{"formula": "orthorhombic Al2GaIr3Rh3Sc3", "sg": "Imm2, No. 44", "xc": "AM05", "remark": "doubtful: it includes the strain energy of another functional's geometry", "energy of formation [eV per atom]": -1.0}
{"formula": "D022 Al3Ti", "sg": "I4/mmm, No. 139", "xc": "DFT (r2SCAN)", "energy of formation [eV per atom]": -0.4, "experiment": "formation enthalpy = -147.7 kJ/mol (298 K, direct reaction calorimetry)"}
{"formula": "trigonal ordered PdSe0.75S1.25", "sg": "P3m1, No. 156", "xc": "r2SCAN+D3(BJ)", "energy of formation [eV per atom]": -0.3}
{"formula": "monoclinic CuF32Pa4Tl11", "sg": "C2, No. 5", "xc": "PBE0", "energy of formation [eV per atom]": -3.0}
{"formula": "orthorhombic RuSc2Zr", "sg": "Imm2, No. 44", "xc": "DFT (r2SCAN)", "energy of formation [eV per atom]": -0.4}
{"formula": "orthorhombic Cl4La4SeTe3", "sg": "Fmm2, No. 42", "xc": "HSE06+D3(BJ)", "energy of formation [eV per atom]": -2.2}
{"formula": "Hg2OS", "sg": "Cm", "xc": "SCAN", "remark": "doubtful: it includes the strain energy of another functional's geometry", "energy of formation [eV per atom]": -0.2}
{"formula": "orthorhombic CsTe5UZr", "sg": "Pmma, No. 51", "xc": "r2SCAN+rVV10", "energy of formation [eV per atom]": -1.1}
{"formula": "Ba3Zn5Sc2O11", "sg": "F-43m", "xc": "DFT (r2SCAN)", "energy of formation [eV per atom]": -2.5}
{"formula": "cubic AlEuF6", "sg": "Fm-3m, No. 225", "xc": "DFT (r2SCAN)", "energy of formation [eV per atom]": -3.9}
{"formula": "tetragonal GaNi12Zr3", "sg": "P4/mmm, No. 123", "xc": "DFT (r2SCAN)", "energy of formation [eV per atom]": -0.4}
{"formula": "Ta2NiS5", "sg": "Cmcm", "xc": "LAK", "energy of formation [eV per atom]": -1.0}
{"formula": "rhombohedral B6O", "sg": "R-3m, No. 166", "xc": "vdW-DF2", "energy of formation [eV per atom]": -0.8}
{"formula": "NiSi", "sg": "Pmmn", "xc": "DFT (r2SCAN)", "energy of formation [eV per atom]": -0.4, "experiment": "NiSi (Pnma): formation enthalpy = -83.9 kJ/mol (298 K)"}
{"formula": "monoclinic B3BaC2N", "sg": "C2/c, No. 15", "xc": "DFT (r2SCAN)", "energy of formation [eV per atom]": -0.6}
{"formula": "Ni6CuAgAl4", "sg": "I4/mmm", "xc": "PET-OMat-S (machine-learned potential)", "energy of formation [eV per atom]": -0.4}
{"formula": "monoclinic Nb2O6Se", "sg": "P21, No. 4", "xc": "r2SCAN+rVV10", "energy of formation [eV per atom]": -2.3}
{"formula": "tetragonal Ga6Ti", "sg": "I4/mmm, No. 139", "xc": "DFT (r2SCAN)", "energy of formation [eV per atom]": -0.2}
{"formula": "Ca3LaMg4", "sg": "P4/mmm", "xc": "DFT (r2SCAN)", "energy of formation [eV per atom]": -0.1}
{"formula": "trigonal Cl6PaRb2", "sg": "P-3m1, No. 164", "xc": "r2SCAN+rVV10", "energy of formation [eV per atom]": -2.4}
{"formula": "orthorhombic HgPb3S2Se2", "sg": "Pmm2, No. 25", "xc": "PET-OMat-S (machine-learned potential)", "energy of formation [eV per atom]": -0.4}
{"formula": "tetragonal B2Fe2Mg", "sg": "I4/mmm, No. 139", "xc": "TM", "remark": "not the ground state", "energy of formation [eV per atom]": -0.2}
{"formula": "YbAm2NbO6", "sg": "P21/c", "xc": "DFT (r2SCAN)", "energy of formation [eV per atom]": -3.2}
{"formula": "Mg2Hg2S3Te", "sg": "Pmmm", "xc": "SevenNet-l3i5 (machine-learned potential)", "energy of formation [eV per atom]": -0.6}
{"formula": "cubic Ca8Rh", "sg": "Fm-3m, No. 225", "xc": "hybrid DFT (HSE06)", "energy of formation [eV per atom]": -0.2}
{"formula": "rutile F2Fe", "xc": "rev-vdW-DF2", "energy of formation [eV per atom]": -2.0, "experiment": "formation enthalpy = -711.3 kJ/mol (298 K)"}
{"formula": "SrPd8Ga4", "sg": "I4/mmm", "xc": "DFT (r2SCAN)", "energy of formation [eV per atom]": -0.6}
{"formula": "hexagonal Co2Mg3Nb3", "sg": "P-62m, No. 189", "xc": "DFT (r2SCAN)", "energy of formation [eV per atom]": 0.1}
{"formula": "monoclinic Ag2O7Ru2", "sg": "C2/m, No. 12", "xc": "DFT (r2SCAN)", "energy of formation [eV per atom]": -0.7}
{"formula": "cubic OV", "xc": "vdW-DF3-opt2", "energy of formation [eV per atom]": -1.8, "experiment": "formation enthalpy = -100 kcal/mol, or -2.17 eV/atom (298 K)"}
{"formula": "tetragonal CoTa2W2", "sg": "I4/mmm, No. 139", "xc": "r2SCAN+rVV10", "remark": "not the ground state; doubtful: it includes the strain energy of another functional's geometry", "energy of formation [eV per atom]": -0.1}
{"formula": "rhombohedral AuRb3Te2", "sg": "R-3c, No. 167", "xc": "r2SCAN+rVV10", "energy of formation [eV per atom]": -1.0}